Computed values

According to rVV10, Ca2In2S5 [P-3m1] (+1.6% biaxial strain in the (0001) plane) has an atomic volume of 26.1 Å³ per atom.

According to ωB97X, CdSiN2 [I-42d] has an atomic volume of 11.8 Å³ per atom.

According to MS-PBEl, TiNbMoRu₄Ag [P4mm] (superlattice with a 2 + 2 repeat) has an atomic volume of 15.0 Å³ per atom.

According to r2SCAN, TiRhGa₃ [Pm-3m] has an atomic volume of 15.2 Å³ per atom.

According to r2SCAN, ZrMnNi₄ [F-43m] has an atomic volume of 12.8 Å³ per atom.

According to r2SCAN, Ag₃Zn₁₃ [Amm2] has an atomic volume of 14.7 Å³ per atom.

At the r2SCAN level, AgAu₂Zn₂ [P4/mbm] shows an atomic volume of 16.4 Å³ per atom.

According to r2SCAN, HfZrC2 [P63/mmc] has an atomic volume of 12.8 Å³ per atom.

At the r²SCAN+rVV10 level, Mg₂Si₃O₈ [C2/m] shows an atomic volume of 9.0 Å³ per atom.

According to PBEsol, rubidium orthovanadate (Rb₃VO₄) [I-42m] has an atomic volume of 22.3 Å³ per atom.

According to r2SCAN, Sn₂Sb₂O₄ICl [Amm2] has an atomic volume of 20.3 Å³ per atom.

According to HSE06+D3, AgCuAl₂Te₄ [I-4] has an atomic volume of 27.7 Å³ per atom.

According to r2SCAN, CdZn₄Se₄S [Imm2] has an atomic volume of 23.2 Å³ per atom.

According to r2SCAN, BaLaVO₄ [Cmcm] has an atomic volume of 14.3 Å³ per atom.

At the PBEsol+D3 level, Cs₂AuH₅ [I4mm] shows an atomic volume of 21.5 Å³ per atom.

At the GFN1-xTB (tight binding) level, ruthenium metal (Ru) (+1.5% axial strain in the [11-20] direction) shows an atomic volume of 14.2 Å³ per atom. In the lab, unstrained Ru (P63/mmc) shows a volume of 13.55 Å³/atom (diffraction).

At the r2SCAN level, MgPuO4 [Cmmm] shows an atomic volume of 12.3 Å³ per atom.

At the r2SCAN level, La₈Rh₃Ir [Cm] shows an atomic volume of 31.8 Å³ per atom.

According to r²SCAN+rVV10, SiS2 [C2/c] has an atomic volume of 23.2 Å³ per atom. In the lab, SiS2 (I-42d) shows a volume of 21.34 Å³/atom (diffraction).

According to r2SCAN, Y3Mg2Zr2 [Cmmm] has an atomic volume of 27.5 Å³ per atom.

According to r²SCAN+rVV10, CsErSe₂ [R-3m] has an atomic volume of 31.2 Å³ per atom.

According to OFR2, CaC2-type lutetium dicarbide has an atomic volume of 12.5 Å³ per atom.

At the r2SCAN level, RhAu2Zn3 [P4/mmm] shows an atomic volume of 14.9 Å³ per atom.

According to r2SCAN, Ti₂GeC [R-3m] has an atomic volume of 13.4 Å³ per atom.